Simulation summary

Sc₂C in P3̄m1 by r²SCAN → mean onsite force constant of the scandium atoms 147 N/m, mean onsite force constant of the carbon atoms 151 N/m
tau4-FeAl₃Si₂ in Pbcn by WC (remark: doubtful: it includes the strain energy of another functional's geometry) → formation enthalpy -0.30 eV/atom
Tb(IO₃)₃ in P2₁/c by HSE06 (remark: 4f levels left out) → calculated smallest direct band-gap energy Eg,dir 5.06 eV, calculated band gap including spin-orbit coupling 4.96 eV, calculated Eg^dir (with SOC) 4.97 eV
C₆H₅BrN₂ in P1̄, at 4 GPa by rVV10 (remark: doubtful) → harmonic average of the effective mass of holes over crystal directions 5.478 m_e
La₂SeS in P4/mmm by r2SCAN+rVV10 → 5d orbital population per La atom (occupied states) 2.1, 4f orbital population per La atom (occupied states) 0.2, EF-referenced center of mass of the occupied La 4f partial DOS -2.30 eV, 4p orbital population per Se atom (occupied states) 4.4, EF-referenced center of mass of the occupied Se 4p partial DOS -4.54 eV, 3p orbital population per S atom (occupied states) 4.5
LaPt3As in P4/nmm by r²SCAN → Re εr at 633 nm wavelength 1.8, absorptive part ε2 of the complex permittivity for 633 nm light 18
Nb5B6 in Cmmm, +1% uniaxial strain along [010] by PBEsol → volume 10.7 Å³ per atom
ZrNiCuSi₂ in I4̄m2 by HSE06 → DOS near EF (about ±0.2 eV) 0.197 states/eV per atom, modulus of rigidity (Hill average) 95.06 GPa, Young's modulus E in the Hill approximation 240.3 GPa, C11 266.2 GPa, C12 108.6 GPa, C13 123.4 GPa
Cd2Zn2TeSe3 in C2 by r²SCAN → modulus of rigidity (G) 21 GPa, E 55 GPa
CaMg₂Rh₂ in P4/mbm by r²SCAN → avg. Bader charge (Ca) 1.23 e, avg. Bader charge (Mg) 1.51 e, avg. Bader charge (Rh) -2.13 e
Ca₃Ir₂Ga in R3̄c, Li incorporated on the Ga sublattice (LiGa), site fraction 1/4 by r²SCAN → DOS near EF (about ±0.4 eV) 0.464 states/eV per atom
MnP-type RhSi by r²SCAN → mass per unit volume 7.953 g/cm³, nearest-neighbor distance averaged over all atoms 2.410 Å, lattice parameter a 5.545 Å, lattice parameter b 3.091 Å, c-axis lattice parameter 6.384 Å, mean bond length at the Rh site for 6-fold coordination 2.455 Å [measured: density = 8.071 g/cm³ (MnP type, X-ray density), a = 5.552, b = 3.064, c = 6.374 Å (single crystal, single-crystal X-ray diffraction, on the paper's own axes)]
In₃BN₃P in Cm by mBEEF → DOS near EF (about ±0.2 eV) 0.037 states/eV per atom
La₃NpO₄Cl₄ in P4mm by r2SCAN+U → magnitude of the spin contribution to the neptunium magnetic moment in the presence of SOC 3.29 Bohr magnetons, net spin magnetisation including spin-orbit coupling 3.88 μB per formula unit
HoAuSn in P63mc by r²SCAN → ε″ (interband, 3 eV) 15, ε″ (interband, 5 eV) 7.9
Ca₂HoSbO₆ in R3 by r²SCAN → 5d orbital population per Ho atom (occupied states) 1.3, centroid of the occupied Ho 5d PDOS (E_VBM = 0) -2.19 eV, 5s orbital population per Sb atom (occupied states) 0.7, centroid of the occupied Sb 5s PDOS (E_VBM = 0) -7.00 eV, 5p orbital population per Sb atom (occupied states) 1.1, centroid of the occupied Sb 5p PDOS (E_VBM = 0) -3.83 eV